First-principles data

We ran PET-MAD-S 1.6 (machine-learned potential) on Ga2Al2N3Sb (R3m) (remark: doubtful: the cell is unstable against strain in DFT) and found that its Voigt–Reuss–Hill shear modulus is 29.05 GPa, its Hill-averaged Young's modulus is 79.32 GPa, its elastic stiffness constant C11 is 235.9 GPa, its elastic stiffness constant C12 is 94.13 GPa, its elastic stiffness constant C13 is 18.08 GPa and its elastic stiffness constant C33 is 178.2 GPa.

When Al5PAs4 (I-4m2) is calculated with PET-OMAD-S (machine-learned potential), the Voigt–Reuss–Hill shear modulus is 37.06 GPa, the Hill-averaged Young's modulus is 94.55 GPa, the elastic stiffness constant C11 is 127.5 GPa, the elastic stiffness constant C12 is 29.48 GPa, the elastic stiffness constant C13 is 53.80 GPa and the elastic stiffness constant C33 is 103.0 GPa.

We ran PET-MAD-S 1.6 (machine-learned potential) on WSn4C5 (P3m1) and found that its Voigt–Reuss–Hill shear modulus is 68.71 GPa, its Hill-averaged Young's modulus is 179.0 GPa, its elastic stiffness constant C11 is 264.8 GPa, its elastic stiffness constant C12 is 113.5 GPa, its elastic stiffness constant C13 is 83.71 GPa and its elastic stiffness constant C33 is 267.2 GPa.

When Rb2PdF3I (Amm2) is calculated with GGA-PBEsol, the Voigt–Reuss–Hill shear modulus is 9.33 GPa, the Hill-averaged Young's modulus is 24.41 GPa, the VRH Poisson's ratio is 0.309, the speed of sound (longitudinal, polycrystalline) is 2.666 km s⁻¹ and the transverse wave speed c_T in a polycrystalline solid is 1.402 km s⁻¹.

When Zn3SeTe2 (I-4m2) is calculated with LDA, the Voigt–Reuss–Hill shear modulus is 24.83 GPa, the Hill-averaged Young's modulus is 66.09 GPa, the elastic stiffness constant C11 is 105.5 GPa, the elastic stiffness constant C12 is 36.79 GPa and the elastic stiffness constant C13 is 54.71 GPa.

When BaPtGa3 (I4mm) is calculated with SevenNet-l3i5 (machine-learned potential), the Voigt–Reuss–Hill shear modulus is 15.65 GPa, the Hill-averaged Young's modulus is 42.94 GPa, the elastic stiffness constant C11 is 72.67 GPa, the elastic stiffness constant C12 is 34.86 GPa, the elastic stiffness constant C13 is 51.59 GPa and the elastic stiffness constant C33 is 97.39 GPa.

When VCu2 (Immm) is calculated with MACE-MPA-0 (machine-learned potential), the Voigt–Reuss–Hill shear modulus is 56.00 GPa, the Hill-averaged Young's modulus is 149.3 GPa, the VRH Poisson's ratio is 0.334, the speed of sound (longitudinal, polycrystalline) is 5.327 km s⁻¹, the transverse wave speed c_T in a polycrystalline solid is 2.662 km s⁻¹ and the Debye temperature from elastic constants is 383.4 K.

When MgHgZn2Se4 (P3m1) is calculated with MACE-MPA-0+D3(BJ) (machine-learned potential), the Voigt–Reuss–Hill shear modulus is 16.46 GPa, the Hill-averaged Young's modulus is 44.83 GPa, the elastic stiffness constant C11 is 76.35 GPa, the elastic stiffness constant C12 is 45.41 GPa, the elastic stiffness constant C13 is 36.60 GPa and the elastic stiffness constant C33 is 95.92 GPa.

When Pd4NiCu3 (P4/mmm) is calculated with GGA-PBEsol, the Voigt–Reuss–Hill shear modulus is 47.72 GPa, the Hill-averaged Young's modulus is 132.1 GPa, the elastic stiffness constant C11 is 305.6 GPa, the elastic stiffness constant C12 is 81.73 GPa, the elastic stiffness constant C13 is 184.9 GPa and the elastic stiffness constant C33 is 196.2 GPa.

When MgAlGaHfO6 (R3) is calculated with MACE-MPA-0 (machine-learned potential), the Voigt–Reuss–Hill shear modulus is 80.21 GPa, the Hill-averaged Young's modulus is 206.8 GPa, the elastic stiffness constant C11 is 313.8 GPa, the elastic stiffness constant C12 is 135.4 GPa, the elastic stiffness constant C13 is 84.95 GPa and the elastic stiffness constant C33 is 254.1 GPa.

We ran r²SCAN on CuInSeS (Pmm2) (SL with (m, n) = (3, 3)) and found that its Voigt–Reuss–Hill shear modulus is 25.07 GPa, its Hill-averaged Young's modulus is 66.88 GPa, its VRH Poisson's ratio is 0.334, its speed of sound (longitudinal, polycrystalline) is 4.372 km s⁻¹, its transverse wave speed c_T in a polycrystalline solid is 2.183 km s⁻¹ and its Debye temperature from elastic constants is 257.0 K.

Experiment gives CeO2 (Fm-3m) a shear modulus of 82.7 GPa (cubic fluorite, ceramic, ultrasonic shear sound speed and XRD density), a Young's modulus of 215 GPa (polycrystal, nanoindentation), a C11 of 403 GPa (Brillouin scattering), a C12 of 105 GPa (Brillouin scattering), a C44 of 60 GPa (Brillouin scattering) and a Poisson's ratio of 0.3 (fluorite, 298 K). We ran r²SCAN on ceria (cerium dioxide) and found that its Voigt–Reuss–Hill shear modulus is 78.18 GPa, its Hill-averaged Young's modulus is 206.5 GPa, its elastic stiffness constant C11 is 363.9 GPa, its elastic stiffness constant C12 is 105.5 GPa, its elastic stiffness constant C44 is 55.18 GPa and its VRH Poisson's ratio is 0.321.

When Ag3BiSe4 (I-42m) is calculated with PET-OMat-S (machine-learned potential), the Voigt–Reuss–Hill shear modulus is 9.02 GPa, the Hill-averaged Young's modulus is 25.32 GPa, the energy relative to the Pc phase is -26.14 meV atom⁻¹, the VRH Poisson's ratio is 0.404, the speed of sound (longitudinal, polycrystalline) is 3.047 km s⁻¹ and the transverse wave speed c_T in a polycrystalline solid is 1.222 km s⁻¹.

We ran r²SCAN on Cd2Zn3S2Se3 (Imm2) and found that its Voigt–Reuss–Hill shear modulus is 23.25 GPa, its Hill-averaged Young's modulus is 62.17 GPa, its VRH Poisson's ratio is 0.337, its speed of sound (longitudinal, polycrystalline) is 4.319 km s⁻¹ and its transverse wave speed c_T in a polycrystalline solid is 2.142 km s⁻¹.

We ran MACE-MPA-0 (machine-learned potential) on YSc4 (I4/mmm) and found that its Voigt–Reuss–Hill shear modulus is 25.55 GPa, its Hill-averaged Young's modulus is 65.17 GPa, its elastic stiffness constant C11 is 88.78 GPa, its elastic stiffness constant C12 is 16.05 GPa, its elastic stiffness constant C13 is 40.72 GPa and its elastic stiffness constant C33 is 62.92 GPa.

When Ni3Ag7 (C2/m) is calculated with PET-OMat-S (machine-learned potential), the Voigt–Reuss–Hill shear modulus is 31.76 GPa, the Hill-averaged Young's modulus is 86.82 GPa, the VRH Poisson's ratio is 0.367, the speed of sound (longitudinal, polycrystalline) is 3.905 km s⁻¹, the transverse wave speed c_T in a polycrystalline solid is 1.790 km s⁻¹ and the Debye temperature from elastic constants is 240.4 K.

We ran GGA-PBEsol on Cd3ZnS2Te2 (P3m1) and found that its Voigt–Reuss–Hill shear modulus is 16.64 GPa, its Hill-averaged Young's modulus is 45.14 GPa, its elastic stiffness constant C11 is 75.65 GPa, its elastic stiffness constant C12 is 42.30 GPa, its elastic stiffness constant C13 is 35.90 GPa and its elastic stiffness constant C33 is 91.74 GPa.

We ran MACE-MPA-0 (machine-learned potential) on Sc3Pt2Ag (P4/mmm) and found that its Voigt–Reuss–Hill shear modulus is 37.08 GPa, its Hill-averaged Young's modulus is 99.21 GPa, its elastic stiffness constant C11 is 134.9 GPa, its elastic stiffness constant C12 is 88.37 GPa, its elastic stiffness constant C13 is 83.21 GPa and its elastic stiffness constant C33 is 137.1 GPa.

When CdHg2ZnTeS3 (Cm) is calculated with Stillinger-Weber (force field), the Voigt–Reuss–Hill shear modulus is 26.67 GPa, the Hill-averaged Young's modulus is 70.58 GPa, the Γ-point frequency of the computational cell's topmost phonon branch is 404.9 cm^-1, the ΔH_mix relative to CdHg2ZnTe4 (Cm) and CdHg2ZnS4 (Cm) is 46.54 meV atom⁻¹, the VRH Poisson's ratio is 0.323 and the speed of sound (longitudinal, polycrystalline) is 3.964 km s⁻¹.

When NaLiH6PtO6 (P3) is calculated with MACE-MPA-0+D3(BJ) (machine-learned potential), the Voigt–Reuss–Hill shear modulus is 24.15 GPa, the Hill-averaged Young's modulus is 61.17 GPa, the Γ-point frequency of the computational cell's topmost phonon branch is 3314 cm^-1, the ΔH_mix relative to Li2H6PtO6 (P-3) and Na2H6PtO6 (P-3) is 11.24 meV atom⁻¹ and the VRH Poisson's ratio is 0.267.

When SrPd2GaAl (I-4m2) is calculated with MACE-MPA-0 (machine-learned potential), the Voigt–Reuss–Hill shear modulus is 21.29 GPa, the Hill-averaged Young's modulus is 57.50 GPa, the elastic stiffness constant C11 is 91.63 GPa, the elastic stiffness constant C12 is 38.58 GPa, the elastic stiffness constant C13 is 58.39 GPa and the elastic stiffness constant C33 is 84.53 GPa.

When SrF2 (Fm-3m) is measured, the shear modulus is 34.5 GPa, the Young's modulus is 89 GPa, the C11 is 123.5 GPa (fluorite, single crystal, 300 K, ultrasonic), the C12 is 42.98 GPa (300 K, ultrasonic pulse-echo), the C44 is 31.28 GPa (fluorite, single crystal, 300 K, ultrasonic) and the Poisson's ratio is 0.29 (cubic, polycrystal, 293 K). When cubic strontium fluoride (Fm-3m) is calculated with GGA-PBEsol, the Voigt–Reuss–Hill shear modulus is 34.46 GPa, the Hill-averaged Young's modulus is 89.43 GPa, the elastic stiffness constant C11 is 125.5 GPa, the elastic stiffness constant C12 is 47.79 GPa, the elastic stiffness constant C44 is 31.79 GPa and the VRH Poisson's ratio is 0.298.

When MnNiS2 (R-3m) is calculated with PET-OMat-S (machine-learned potential), the Voigt–Reuss–Hill shear modulus is 25.86 GPa, the Hill-averaged Young's modulus is 71.17 GPa, the elastic stiffness constant C11 is 115.0 GPa, the elastic stiffness constant C12 is 39.26 GPa, the elastic stiffness constant C13 is 80.43 GPa and the elastic stiffness constant C33 is 399.1 GPa.

We ran SevenNet-0 (machine-learned potential) on Pb5Se4Te (C2/m) and found that its Voigt–Reuss–Hill shear modulus is 18.85 GPa, its Hill-averaged Young's modulus is 48.98 GPa, its VRH Poisson's ratio is 0.299, its speed of sound (longitudinal, polycrystalline) is 2.889 km s⁻¹, its transverse wave speed c_T in a polycrystalline solid is 1.547 km s⁻¹ and its Debye temperature from elastic constants is 163.4 K.

We ran PET-OMat-S (machine-learned potential) on Ba2SrIn (P4/mmm) and found that its Voigt–Reuss–Hill shear modulus is 8.40 GPa, its Hill-averaged Young's modulus is 20.98 GPa, its elastic stiffness constant C11 is 27.17 GPa, its elastic stiffness constant C12 is 11.14 GPa, its elastic stiffness constant C13 is 8.92 GPa and its elastic stiffness constant C33 is 17.26 GPa.

We ran GGA-PBEsol on SrPbAlNbO6 (F-43m) and found that its Voigt–Reuss–Hill shear modulus is 103.2 GPa, its Hill-averaged Young's modulus is 260.6 GPa, its Γ-point frequency of the computational cell's topmost phonon branch is 823.6 cm^-1, its VRH Poisson's ratio is 0.262, its speed of sound (longitudinal, polycrystalline) is 6.692 km s⁻¹ and its transverse wave speed c_T in a polycrystalline solid is 3.798 km s⁻¹.

We ran MACE-MPA-0 (machine-learned potential) on La2PdCuO6 (R-3) and found that its Voigt–Reuss–Hill shear modulus is 44.78 GPa, its Hill-averaged Young's modulus is 122.3 GPa, its elastic stiffness constant C11 is 220.0 GPa, its elastic stiffness constant C12 is 135.4 GPa, its elastic stiffness constant C13 is 109.8 GPa and its elastic stiffness constant C33 is 214.5 GPa.

When Ti3Ir (Pm-3n) is measured, the Debye temperature is 239 K (polycrystal, calorimetric, T³ term of the low-temperature heat capacity). When Ti3Ir (Cmcm) is calculated with PET-OMAD-S (machine-learned potential), the Voigt–Reuss–Hill shear modulus is 61.31 GPa, the Hill-averaged Young's modulus is 162.8 GPa, the VRH Poisson's ratio is 0.327, the speed of sound (longitudinal, polycrystalline) is 5.094 km s⁻¹, the transverse wave speed c_T in a polycrystalline solid is 2.582 km s⁻¹ and the Debye temperature from elastic constants is 348.1 K.

We ran PET-OMat-S (machine-learned potential) on MoPd3Si5 (P3m1) and found that its Voigt–Reuss–Hill shear modulus is 21.40 GPa, its Hill-averaged Young's modulus is 60.84 GPa, its elastic stiffness constant C11 is 150.7 GPa, its elastic stiffness constant C12 is 109.5 GPa, its elastic stiffness constant C13 is 116.0 GPa and its elastic stiffness constant C33 is 186.6 GPa.

When SrPd2SiAs (I4mm) is calculated with PET-OMAD-S (machine-learned potential), the Voigt–Reuss–Hill shear modulus is 44.71 GPa, the Hill-averaged Young's modulus is 116.2 GPa, the elastic stiffness constant C11 is 161.6 GPa, the elastic stiffness constant C12 is 51.56 GPa, the elastic stiffness constant C13 is 73.59 GPa and the elastic stiffness constant C33 is 151.8 GPa.

When CaAgTeI (R-3m) is calculated with PET-MAD-S 1.6+D3(BJ) (machine-learned potential), the Voigt–Reuss–Hill shear modulus is 10.47 GPa, the Hill-averaged Young's modulus is 27.43 GPa, the elastic stiffness constant C11 is 48.85 GPa, the elastic stiffness constant C12 is 21.17 GPa, the elastic stiffness constant C13 is 14.07 GPa and the elastic stiffness constant C33 is 29.48 GPa.

When Rb2TiBrCl5 (I4mm) is calculated with PET-OMAD-S (machine-learned potential), the Voigt–Reuss–Hill shear modulus is 7.29 GPa, the Hill-averaged Young's modulus is 18.29 GPa, the Γ-point frequency of the computational cell's topmost phonon branch is 328.3 cm^-1, the ΔH_mix relative to Rb2TiBr6 (Fm-3m) and Rb2TiCl6 (Fm-3m) is 1.598 meV atom⁻¹, the VRH Poisson's ratio is 0.255 and the speed of sound (longitudinal, polycrystalline) is 2.650 km s⁻¹.